Measured properties

Q: What resistivity has been measured for TiN (Fm-3m, film, 62 nm, cubic, 295 K)?
A: 22 μΩ cm.